formula	space group	case	lab value	theory	remark	ΔH_f [eV/atom]
Ca₃AuN	Pm3̄m, no. 221	-	-	r2SCAN+rVV10	-	-0.85
neptunium hexaboride	Pm3̄m, no. 221	-	-	r2SCAN meta-GGA	-	-0.47
Lu3Sn2Ge3	Cmcm	-	-	r2SCAN+rVV10	-	-0.68
SrMnRhO₆	P312, no. 149	-	-	r2SCAN+U	-	-1.70
Na₄ZnAs₂	R3̄m, no. 166	-	-	r2SCAN+rVV10	-	-0.52
niobium(II) sulfide	Pnma, no. 62	spin-paired calculation	-	r2SCAN meta-GGA	-	-1.11
CaMnSi	P4/nmm, no. 129	-	-	r2SCAN meta-GGA	-	-0.52
TiP2S6	R3	-	-	r2SCAN+rVV10	-	-0.68
LuNiSn₄	Cmmm, no. 65	-	-	r2SCAN meta-GGA	-	-0.27
Ti2B2N	P63/mmc	-	-	r2SCAN meta-GGA	-	-1.36
RbPb4CuTe5	I-4	-	-	r2SCAN meta-GGA	-	-0.52
Li₃Sc₃Ge₂As	P6̄2m, no. 189	-	-	DFT (PBEsol)	-	-0.80
inverse Heusler Ti₂CoGa	-	-	-	r2SCAN meta-GGA	-	-0.28
B2 ruthenium monosilicide	-	-	RuSi (phase not stated): formation enthalpy = -84.098 kJ/mol	MS2	-	-0.58
Rb2NaTlF6	Fm-3m	-	-	HSE06 hybrid DFT	-	-2.53
Li₃In₂	R3̄m, no. 166	-	formation enthalpy = -130.5 kJ/mol (298 K, solution calorimetry in liquid tin)	r2SCAN meta-GGA	-	-0.38
Cd₃Tl₂Sb₃	C2/m, no. 12	-	-	r2SCAN+rVV10	-	-0.10
RbBeP	P6₃/mmc, no. 194	-	-	r2SCAN+rVV10	-	-0.52
WSnS₄	Cmmm, no. 65	-	-	PET-OMat-S (machine-learned potential)	doubtful: it relaxed to a cell whose proportions differ from the given one's by over 8%	-0.23
LiNiF₂	I4₁/amd, no. 141	-	-	r2SCAN+U	-	-2.02
MDH	Pna2₁, no. 33	-	Mg(OH)2 (P-3m1): formation enthalpy = -924.66 kJ/mol (298 K)	r2SCAN+rVV10	-	-1.87
RbSi₂As₂	C2/m, no. 12	-	-	r2SCAN meta-GGA	-	-0.36
TaMoN2	Imm2	-	-	WC	doubtful: it includes the strain energy of another functional's geometry	-0.95
TaBeB₄	P6/mmm, no. 191	-	-	DFT (PBE)	-	-0.24
CsYBeTe₃	Cmcm, no. 63	-	-	r2SCAN meta-GGA	-	-1.25
SnGeO4	Cmmm	-	-	DFT (PBEsol)	-	-1.71
ThTe₂Br₂	P1̄, no. 2	-	-	rev-vdW-DF2	-	-1.23
PtAuIn₃Al	P4/nmm, no. 129	-	-	r2SCAN meta-GGA	-	-0.53
RuPo₂	R3, no. 146	-	-	r2SCAN+rVV10	-	-0.02
Cs₁₂S₅F₂	Cmmm, no. 65	-	-	DFT (PBE)	-	-1.35
CaPr₂O₄	Pbam, no. 55	-	-	r2SCAN meta-GGA	-	-3.41
ordered Sn₀.₅Si₀.₅O₂	Cmcm, no. 63	-	-	HSE06 hybrid DFT	-	-2.18